r²SCAN+rVV10 predicts that (NH4)2TiF6 (P-3m1) has an average volume per atom of 8 Å3/atom. When it is measured, the volume is 8.39 Å³/atom (diffraction).
r2SCAN predicts that Hf4Ru3Zn (P4/mmm) (at 2 GPa) has an average volume per atom of 17 Å3/atom.
HSE06 predicts that Hg₄PbMg₂Se₇ (No. 160) has an average volume per atom of 30 Å3/atom.
r2SCAN gives In₂Ag₂Ba (No. 62) an average volume per atom of 27 Å3/atom.
SevenNet-l3i5 (machine-learned potential) predicts that SnLa₂SrO₆ (No. 148) has an average volume per atom of 16 Å3/atom.
HSE06+D3(BJ) gives InAlSe3 (C2/m) an average volume per atom of 25 Å3/atom.
r2SCAN predicts that ordered AgIn₀.₅Ga₀.₅O₂ (No. 164) has an average volume per atom of 13 Å3/atom.
r2SCAN predicts that protactinium monocarbide (No. 225) has an average volume per atom of 16 Å3/atom.
HSE06 gives wurtzite-stannite Cu₂MgSiS₄ an average volume per atom of 19 Å3/atom. In the lab, Cu2MgSiS4 (Pmn21) shows a volume of 18.83 Å³/atom (293 K, diffraction).
r²SCAN+rVV10 gives C₁₅H₁₇Cl₂NO (No. 9) an average volume per atom of 9 Å3/atom.
r2SCAN gives SnInS₂ (No. 123) an average volume per atom of 24 Å3/atom.
HSE06 gives Pd₉VTa₂ (No. 164) an average volume per atom of 15 Å3/atom.
r2SCAN gives RbLiGd2S4 (Cmcm) an average volume per atom of 25 Å3/atom.
r2SCAN gives Mn₃Nb₂Ge (No. 194) an average volume per atom of 15 Å3/atom.
r²SCAN+rVV10 gives chalcopyrite BeSnAs2 (I-42d) an average volume per atom of 22 Å3/atom.
r2SCAN gives NiTmP (No. 194) an average volume per atom of 16 Å3/atom.